With PET-OMAD-S (machine-learned potential), we obtain for ordered CdSe0.5Te0.5 (R3m) a lowest Γ-point phonon frequency excluding acoustic modes (imaginary reported as negative) of 28.15 cm^-1, an average linear thermal expansion coefficient at 300 K of 5.465 ppm/°C, a Grüneisen coefficient at a temperature of 300 K of 0.566, a Cp at 300 K of 48.60 J/(mol K) and an entropy at 298.15 K of 90.70 J/(mol K). With PBEsol, we obtain for MgHg2Te3 (I-4m2) a lowest Γ-point phonon frequency excluding acoustic modes (imaginary reported as negative) of 21.27 cm^-1, an average linear thermal expansion coefficient at 300 K of 4.549 ppm/°C, a Grüneisen coefficient at a temperature of 300 K of 0.460, a Cp at 300 K of 145.26 J/(mol K) and an entropy at 298.15 K of 291.30 J/(mol K). With PBEsol, we obtain for MgCd2S3 (P3m1) a lowest Γ-point phonon frequency excluding acoustic modes (imaginary reported as negative) of 38.72 cm^-1, an average linear thermal expansion coefficient at 300 K of 3.458 ppm/°C, a Grüneisen coefficient at a temperature of 300 K of 0.397, a Cp at 300 K of 136.68 J/(mol K) and an entropy at 298.15 K of 197.46 J/(mol K). Calculations on perovskite KZnF3 (Pm-3m) with PBEsol yield a lowest Γ-point phonon frequency excluding acoustic modes (imaginary reported as negative) of 120.0 cm^-1, an average linear thermal expansion coefficient at 300 K of 14.23 ppm/°C, a Grüneisen coefficient at a temperature of 300 K of 1.232, a Cp at 300 K of 114.70 J/(mol K) and an entropy at 298.15 K of 151.15 J/(mol K). As measured, it has a linear thermal expansion coefficient of 15 10⁻⁶/K (295 K, X-ray diffraction). With PET-OMAD-S (machine-learned potential), we obtain for ScInAlN3 (P3m1) a lowest Γ-point phonon frequency excluding acoustic modes (imaginary reported as negative) of 132.8 cm^-1, an average linear thermal expansion coefficient at 300 K of 9.515 ppm/°C, a linear thermal expansion coefficient perpendicular to the c axis at 300 K of 11.06 ppm/°C, a c-axis coefficient of thermal expansion (CTE) at 300 K of 6.423 ppm/°C, a Grüneisen coefficient at a temperature of 300 K of 1.997 and a Cp at 300 K of 117.60 J/(mol K). Calculations on C15 ScAl2 (Fd-3m) with PET-OMAD-S (machine-learned potential) yield a lowest Γ-point phonon frequency excluding acoustic modes (imaginary reported as negative) of 123.0 cm^-1, an average linear thermal expansion coefficient at 300 K of 10.16 ppm/°C, a Grüneisen coefficient at a temperature of 300 K of 1.161, a Cp at 300 K of 68.25 J/(mol K) and an entropy at 298.15 K of 78.60 J/(mol K). Calculations on HfNiSn half-Heusler with PBEsol yield a lowest Γ-point phonon frequency excluding acoustic modes (imaginary reported as negative) of 173.1 cm^-1, an average linear thermal expansion coefficient at 300 K of 7.871 ppm/°C, a Grüneisen coefficient at a temperature of 300 K of 1.559, a Cp at 300 K of 71.46 J/(mol K) and an entropy at 298.15 K of 99.27 J/(mol K). With PET-OMAD-S (machine-learned potential), we obtain for ordered Cd0.5Zn0.5S (P-4m2) a lowest Γ-point phonon frequency excluding acoustic modes (imaginary reported as negative) of 69.82 cm^-1, an average linear thermal expansion coefficient at 300 K of 5.009 ppm/°C, a Grüneisen coefficient at a temperature of 300 K of 0.581, a Cp at 300 K of 45.86 J/(mol K) and an entropy at 298.15 K of 65.78 J/(mol K).